formula & symmetry & system & theory & remark & result & observed \\
\hline
CsBiTa2O7 & Pmc21 & - & HSE & - & formation enthalpy -2.44 eV/atom & - \\
TmAgTe2 & I-42d & - & HSE & 4f levels left out & calculated direct gap E$_g$^dir 2.75 eV & - \\
Y2ONCl & I-4m2 & - & r²SCAN+D4 & - & formation enthalpy -2.63 eV/atom & - \\
Bi$_2$O$_3$ & Pmn2$_1$ & - & r²SCAN+rVV10 & - & theoretical density 9.12 g/cm3; atomization energy per atom 3.96 eV/atom & Bi2O3 (P21/c): cohesive energy = 1735.6 kJ/mol (298 K, enthalpy of atomisation at 298.15 K); Bi2O3 (α, P21/c): density = 9.4 g/cm³ (X-ray density) \\
GdPdPb & P-62m & - & GGA-PBE & - & site magnetic moment (max.) 6.96 Bohr magnetons; net magnetization 0.00 T; magnitude of the spin polarization at the Fermi level 0.0 %; ferromagnetic stabilization energy relative to the lowest competing magnetic order -2 meV per magnetic atom & - \\
Zr$_4$Nb$_3$C$_3$N$_5$ & Cm & - & r²SCAN & - & magnetic moment 0.00 Bohr magnetons per atom & - \\
MnCoCuSn & F$\bar{4}$3m & - & r²SCAN & - & average volume per atom 14.3 Å3/atom & - \\
NiCuAl & P3m1 & - & SevenNet-0 (machine-learned potential) & - & lowest Γ-point phonon frequency excluding acoustic modes (imaginary reported as negative) 108.2 cm^-1 & - \\
antifluorite K$_2$Se & - & - & GW (G0W0@PBEsol) & - & calculated bandgap energy 3.78 eV & - \\
MgSiO$_3$ ilmenite & - & at a pressure of 9 GPa & BLYP & doubtful & hole eff. mass (directional harmonic avg.) 2.463 mₑ & - \\
Ca$_2$SiO$_4$ & Fddd & - & an estimate of Ce³⁺'s light (PBEsol ΔSCF and a learned potential's force constants) & - & estimated Stokes shift for trivalent cerium 0.40 eV; estimated bandwidth of each component of the Ce³⁺ emission doublet at room temperature 257 meV & - \\
RbAuTe & Pmma & - & r²SCAN+rVV10 & - & theoretical density 6.41 g/cm3; ΔE vs. competing phases -53 meV per atom; atomization energy per atom 3.12 eV/atom & - \\
Ga2AlP2As & P3m1 & - & MACE-MPA-0 (machine-learned potential) & - & Hill shear modulus 40.21 GPa; VRH-averaged elastic modulus E 103.7 GPa; elastic stiffness constant C$_{11}$ 143.4 GPa; elastic stiffness constant C$_{12}$ 57.44 GPa; elastic stiffness constant C$_{13}$ 45.66 GPa; elastic stiffness constant C$_{33}$ 154.5 GPa & - \\
Sc$_3$B$_2$ & P$\bar{6}$m2 & - & r²SCAN & - & formation enthalpy -0.52 eV/atom & - \\
Ba2Ti5O9 & Pmm2 & - & r²SCAN+U & - & formation enthalpy -3.08 eV/atom & - \\
CaSnO$_3$ & R$\bar{3}$ & - & r²SCAN & - & theoretical density 5.14 g/cm3; ΔE vs. competing phases 13 meV per atom; atomization energy per atom 5.26 eV/atom & CaSnO3 (perovskite type, Pnma): density = 5.572 g/cm³ (X-ray cell volume) \\
Nd2Cu2Cd & P4/mbm & - & r²SCAN & - & average volume per atom 22.8 Å3/atom & - \\
CaMg$_2$P$_2$ & P$\bar{3}$m1 & - & PET-OMat-S (machine-learned potential) & - & average volume per atom 21.8 Å3/atom & - \\
LiPrHoAl & F$\bar{4}$3m & - & PBEsol, Reuss's bound at 300 K & - & PBEsol-calculated K$_{Reuss}$ at room temperature 46 GPa & - \\
NaBiTi$_2$O$_6$ & P2$_1$ & - & r²SCAN & - & theoretical density 5.95 g/cm3; atomization energy per atom 5.62 eV/atom & Na0.5Bi0.5TiO3 (alloy, rhombohedral perovskite, R3c): density = 6.01 g/cm³ (ceramic, X-ray density, powder XRD Rietveld) \\
AcGaSi & P$\bar{6}$m2 & (11$\bar{2}$0)-oriented surface & r²SCAN & - & γ$_{surf}$ 0.87 J/m2 & - \\
SrSiN$_2$ & I$\bar{4}$2d & - & r²SCAN & - & theoretical density 4.54 g/cm3; atomization energy per atom 5.34 eV/atom & - \\
Sr2SiSeS3 & P21 & - & r²SCAN & - & ε$_s$ 10.9 & - \\
Co$_3$RuBe$_4$ & Fmm2 & - & r²SCAN & - & formation enthalpy -0.17 eV/atom & - \\
SnSSe & C2/m & two-dimensional (2D) nanosheet, 1 ML & MACE-MPA-0+D3(BJ) (machine-learned potential) & - & cleaving energy 0.37 J/m2 & - \\
Au1 Na3 Te2 & R3̄c & gap: own, wavelength: 589, thickness: 500 & r²SCAN+rVV10 with independent particles and r²SCAN+rVV10's gap, where absorption reaches 1 per μm & by direct transitions alone, 0.35 eV above the indirect gap & photon energy at α = 1 × 10⁴ cm⁻¹ 2.71 eV & - \\
TiMoC & R3m & - & SevenNet-l3i5 (machine-learned potential) & - & Hill shear modulus 61.74 GPa; VRH-averaged elastic modulus E 167.1 GPa; elastic stiffness constant C$_{11}$ 287.2 GPa; elastic stiffness constant C$_{12}$ 133.6 GPa; elastic stiffness constant C$_{13}$ 149.7 GPa; elastic stiffness constant C$_{33}$ 266.9 GPa & - \\
Fr$_2$PoSe$_4$ & Cmcm & - & r²SCAN+rVV10 & - & theoretical density 6.19 g/cm3 & - \\
Eu2ThO4Se & P4/mmm & - & r²SCAN & the magnetic order is undecided & site magnetic moment (max.) 6.06 Bohr magnetons; net magnetization 1.00 T; magnitude of the spin polarization at the Fermi level 100 % & - \\
SbPoCl & P6$_3$mc & - & HSE06+D3 & - & average volume per atom 30.1 Å3/atom & - \\
RaBaPb$_2$O$_6$ & Imm2 & - & r²SCAN & - & theoretical density 9.03 g/cm3; ΔE vs. competing phases 2 meV per atom; atomization energy per atom 4.50 eV/atom & - \\
Pb$_4$HgS$_5$ & P1 & - & r²SCAN+rVV10 & - & theoretical density 7.61 g/cm3; atomization energy per atom 3.42 eV/atom & - \\